[r2SCAN] NdZn3As3 (No. 40) (remark: 4f moments left out): magnetic moment = 0.0 μB/atom
[r²SCAN+U] Li3Fe2O5 (No. 9): magnetic moment = 0.0 μB/atom
[PBEsol] LaErCu2Si2 (P-3m1): magnetic moment = 0.5 μB/atom
[r2SCAN] TiMn2S6 (C2/m), sheet, 1 layer: magnetic moment = 0.7 μB/atom
[r²SCAN+rVV10] Ag2MgSiTe4 (I-42m): magnetic moment = 0.0 μB/atom
[r²SCAN0] inverse Heusler Fe2CoSi (remark: in its own antiferromagnetic order): magnetic moment = 0.0 μB/atom [measured: saturation moment per atom = 1.248 μB (inverse Heusler Xa (Hg2CuTi type))]
[PBEsol+SOC] CoAu5 (P4/mmm): magnetic moment = 0.3 μB/atom
[r2SCAN] BaPbScTaO6 (No. 160): magnetic moment = 0.0 μB/atom
[LDA] FeRh2In (P4/mmm), spins up-up-down: magnetic moment = 0.4 μB/atom
[r2SCAN] FeHf2ZrN5 (P1): magnetic moment = 0.0 μB/atom
[r²SCAN+U] Ba3CuSb2O9 (Cc): magnetic moment = 0.0 μB/atom
[HSE06] Bi16Ge3Si9O47(O2) (No. 1): magnetic moment = 0.0 μB/atom
[r²SCAN+U+rVV10] HgMn5Cl12 (C2/m): magnetic moment = 0.3 μB/atom
[r2SCAN] SrBi2ScO6 (R3): magnetic moment = 0.1 μB/atom
[r2SCAN] Fe2TaIn (No. 225): magnetic moment = 0.0 μB/atom
[r2SCAN] NbSiO4 (No. 141): magnetic moment = 0.0 μB/atom
[r2SCAN] V6PdAl (Pm-3): magnetic moment = 0.0 μB/atom
[vdW-DF2] cubic europium titanate (remark: in its own antiferromagnetic order): magnetic moment = 0.0 μB/atom [measured: EuTiO3 (perovskite, slightly tetragonal at low temperature, I4/mcm): saturation moment per atom = 1.346 μB (powder, SQUID magnetometry)]
[r2SCAN] Y3AlGeSi4 (No. 109): magnetic moment = 0.0 μB/atom
[r²SCANh] 2H α-indium(III) selenide (No. 186): magnetic moment = 0.0 μB/atom
[r2SCAN] ScZrPdAu (Pmm2): magnetic moment = 0.0 μB/atom
[r²SCAN+rVV10] Sn2SeS (Pmn21): magnetic moment = 0.0 μB/atom
[LDA] EuLaPd2Sb2 (No. 164): magnetic moment = 1.1 μB/atom
[PBEsol] Mn2Au3Al (No. 99): magnetic moment = 1.3 μB/atom
[r²SCAN+U] CuFeCrO4 (P4122): magnetic moment = 0.1 μB/atom
[LDA] MnNiCd6 (No. 139), at 12 GPa: magnetic moment = 0.0 μB/atom
[r2SCAN] Sc2IrO6 (No. 136): magnetic moment = 0.0 μB/atom
[r²SCAN+U] trivanadium heptoxide (No. 14): magnetic moment = 0.1 μB/atom
[r2SCAN] rankinite (tricalcium disilicate): magnetic moment = 0.0 μB/atom
[r2SCAN] Y5C3P (No. 63) (remark: the magnetic order is undecided): magnetic moment = 0.1 μB/atom
[r2SCAN] Sc2CoCuSn2 (No. 156): magnetic moment = 0.0 μB/atom
[r²SCAN+U] Li4MnV3O8 (C2/m): magnetic moment = 0.1 μB/atom